According to PBEsol+SOC, bcc potassium has a volume per atom of 70.8 Å3/atom. As measured, it has a volume of 75.62 Å³/atom (diffraction).
According to r2SCAN meta-GGA, LaZnGaO4 (I-4, #82) (remark: without LO-TO splitting) has a highest Γ-point phonon frequency of 670 cm^-1.
According to r2SCAN meta-GGA, CoNi5Pt (Cm) has a crystallographic density Dx of 11.45 g/cm³, an energy above the convex hull of competing phases of 17 meV atom⁻¹, an E_coh of 4.85 eV/atom and a DOS(EF) of 1.01 per eV per atom.
At the r2SCAN meta-GGA level, C15 CaPt2 (Fd-3m) shows an e-ph coupling constant of 0.543 and a mean free path of electrons at 300 K of 4.879 nm.